Calculated properties

According to r2SCAN+rVV10 shifted to the HSE06 gap, NdOI in P4/nmm (remark: 4f levels left out) has an onset of direct absorption at 1 per μm of 5.22 eV, a theoretical onset above band gap of 0.55 eV, an onset of direct absorption at 10 per μm of 5.28 eV, a direct absorption at 589 nm of 0.00 per μm and an efficiency of an ideal solar cell 0.5 μm thick by direct absorption of 0.0 %. According to r2SCAN with HSE06 band edges, PdTe on Ge(110) (remark: this method failed its lab check) has an electron barrier of 0.66 eV and a hole barrier of -0.01 eV. At the r2SCAN+rVV10 level, ZnBrCl in Cmc21, orthorhombic shows an electrons per atom (filled shells, Zn 3d) of 10, a band centre from the valence band top (filled shells, Zn 3d) of -5.28 eV, an electrons per atom (filled shells, Br 4p) of 5.6, a band centre from the valence band top (filled shells, Br 4p) of -1.32 eV, an electrons per atom (filled shells, Cl 3p) of 5.7 and a band centre from the valence band top (filled shells, Cl 3p) of -1.96 eV. According to Boltzmann equation in PET-MAD, on a structure that the potential relaxed and DFT didn't, CsCuO in I41/acd, tetragonal (temperature: 300) has a share of the lattice thermal conductivity that is tunnelling between modes at 300 K by the Boltzmann equation in a learned potential of 36.67 %, a share of the heat-carrying phonons' scattering that is by four-phonon collisions at 300 K by the Boltzmann equation in a learned potential of 20.5 %, a free path beyond which half of the heat is carried at 300 K by the Boltzmann equation in a learned potential of 6.9 nm, a lattice thermal conductivity along a at 300 K by the Boltzmann equation in a learned potential of 0.45 W/(m K), a lattice thermal conductivity along b at 300 K by the Boltzmann equation in a learned potential of 0.45 W/(m K) and a lattice thermal conductivity along c at 300 K by the Boltzmann equation in a learned potential of 0.66 W/(m K). According to DFT (r2SCAN), zinc orthosilicate in Pnma, orthorhombic has a volume of 10.5 Å³ per atom. In the lab, Zn2SiO4 (R-3) shows a volume of 12.42 Å³/atom (diffraction). According to hybrid DFT (HSE06), AgCr2Se4 in R-3m, rhombohedral has a theoretical band gap of 0.00 eV. At the DFT (r2SCAN) level, Ti4MoCo5 in P4/mmm, tetragonal (remark: metallic, and in good metals electrons carry most of the heat) shows a bulk over shear modulus of 1.93, a longitudinal sound speed of 6.35 km/s, a transverse sound speed of 3.51 km/s, a mean sound speed of 3.92 km/s, a Debye temperature of 491 K and a minimum lattice thermal conductivity of 1.3 W/(m K). At the DFT (r2SCAN) level, Sr2InIrO6 in Fm-3m, cubic shows a magnetisation of 0.18 T and a spin polarisation at Fermi level of -100 %. According to r2SCAN+rVV10, Si0.91Zr0.09O0.8N0.8 glass (remark: a learned potential made the glass) has a Cahill-Pohl minimum thermal conductivity at 300 K of 1.3 W/(m K), a Cahill-Pohl minimum thermal conductivity at high temperature of 1.7 W/(m K), a longitudinal speed of sound of 7.74 km/s and a transverse speed of sound of 4.45 km/s. At the DFT (r2SCAN) level, the (112) facet of Zr3Ag4 in I4/mmm, tetragonal shows a surface energy of 1.57 J/m². At the HSE06+D3 level, beta-Ti3Au shows a spin moment of Ti of 0.46 μB. At the r2SCAN+rVV10 level, BaAgSb in I41md, tetragonal shows an energy above hull of 48 meV/atom, a cohesive energy of 3.61 eV/atom, a density of 6.45 g/cm³ and a formation energy with spin-orbit coupling of -0.878 eV/atom. At the DFT (r2SCAN) level, Er4RhIn in F-43m shows a nearest neighbours (Er–Rh) of 2.78 Å, a nearest neighbours (In–In) of 3.16 Å and a nearest neighbours (Er–In) of 3.19 Å. At the DFT (r2SCAN) level, La2CuGeN in P21/m, monoclinic shows an absorption of a small sphere in water (400 to 700 nm) of 15 μm²/μm³ and an absorption of a small sphere in water (700 to 1350 nm) of 7.6 μm²/μm³. According to hybrid DFT (HSE06), Mg2VN3 in C2/c has a theoretical band gap of 1.39 eV. At the r2SCAN+rVV10 with HSE06 band edges level, Pmc21 AlInN2(110) [wurtzite (10-10)] on R-3m RbErS2(0001) (remark: 4f levels left out) shows a valence offset (film less substrate) of -2.00 eV and a conduction offset (film less substrate) of -2.65 eV. According to DFT (r2SCAN), YMgPd in P-62m, hexagonal has a shear modulus of 18.2 GPa, a Young's modulus of 50.5 GPa, a Poisson ratio of 0.39, a density of 5.61 g/cm³, a hydrostatic bulk modulus of 75.9 GPa and a universal anisotropy index of 0.23. According to DFT (LDA), IrCu2 in P-3m1, trigonal has a density of states within about 0.2 eV of the Fermi level of 0.706 states/eV per atom and a mean Fermi velocity of 4.215 10⁵ m/s. At the r2SCAN+rVV10 level, a WC-type ZrTe (10-10)/tetragonal Si3Ge (110) [diamond structure (100)] junction (remark: this method failed a lab check: work of separation) shows a work of separation of 0.86 J/m². According to DFT (r2SCAN), Ba3GaN3 in P63/m has a mean Bader basin volume (Ba) of 28.7 Å³, a mean Bader basin volume (Ga) of 14.7 Å³ and a mean Bader basin volume (N) of 19.8 Å³. According to BEEF-vdW, a 2D sheet of WVS4 in Pmma, orthorhombic (thickness of 2 layers) has a cleavage energy of 0.28 J/m². At the r2SCAN+rVV10 level, a face-centered cubic Al (111)/cubic ZrO2 (111) junction shows a shortest distance across of 1.89 Å and an interface dipole of 0.276 eV. At the r2SCAN+rVV10 shifted to the HSE06 gap level, K2Ag2HfS4 in C222, orthorhombic shows a refractive index at long wavelengths of 2.17, an electronic permittivity of 4.72, a refractive index at 589 nm of 2.28, a birefringence at long wavelengths of 0.037, a birefringence at 589 nm of 0.038 and a Abbe number of 15. At the DFT (r2SCAN) level, Tc5Si3 in I4/mcm, tetragonal shows an absorption of a small sphere in water (400 to 700 nm) of 12 μm²/μm³ and an absorption of a small sphere in water (700 to 1350 nm) of 4.4 μm²/μm³.